DFT results

crystal, symmetry, system, experiment, method, remark, result
B4 W1 Y1, Pbam, (211) face, -, r2SCAN+rVV10, about 0.6 eV less on a face of like energy, surface semilocal electron affinity 4.07 eV
As4 Cd1 In4 Se1, R3m, (011̄20) face, -, r2SCAN+rVV10, -, surface semilocal electron affinity 4.97 eV; surface semilocal ionisation energy 5.10 eV
Pb1 Po1, Fm3̄m, (100) face, -, r2SCAN+rVV10, -, surface semilocal electron affinity 4.08 eV; surface semilocal ionisation energy 4.53 eV
hexagonal CdSe, -, (101̄0) face, "CdSe (P63mc): surface ionisation energy = 6.6 eV (photoemission threshold); CdSe (hexagonal, P63mc): surface electron affinity = 4.95 eV", r2SCAN, -, surface semilocal electron affinity 4.91 eV; surface semilocal ionisation energy 6.01 eV